Calculated properties

* B4Sb3P (space group P-43m): DFT-PBEsol speed of sound (longitudinal, polycrystalline) 6.605 km s⁻¹, v_t (polycrystal) 4.125 km s⁻¹, elastic-constant Debye temperature T_D 535.6 K
* NaCl-type YS, pressure: 1 GPa: PET-OMAD-S (machine-learned potential) speed of sound (longitudinal, polycrystalline) 5.609 km s⁻¹, v_t (polycrystal) 2.897 km s⁻¹, elastic-constant Debye temperature T_D 355.0 K; vs measured: YS (Fm-3m) at ambient pressure: longitudinal speed of sound 5.794 km/s (single crystal, isotropic average of ultrasonic single-crystal elastic constants), transverse speed of sound 3.181 km/s (single crystal, isotropic average of ultrasonic single-crystal elastic constants), Debye temperature 370 K (from elastic constants, calculated from measured sound velocities, sound velocity)
* V3Nb (space group Fm-3m): DFT-PBEsol speed of sound (longitudinal, polycrystalline) 5.620 km s⁻¹, v_t (polycrystal) 2.006 km s⁻¹, elastic-constant Debye temperature T_D 280.7 K; vs measured: Nb0.25V0.75 (alloy, Im-3m): Debye temperature 319 K (calorimetric)
* epsilon-FeSi: DFT-PBEsol speed of sound (longitudinal, polycrystalline) 8.253 km s⁻¹, v_t (polycrystal) 4.839 km s⁻¹, elastic-constant Debye temperature T_D 725.0 K; vs measured: Debye temperature 680 K (single crystal, from elastic constants, from measured low-temperature elastic constants)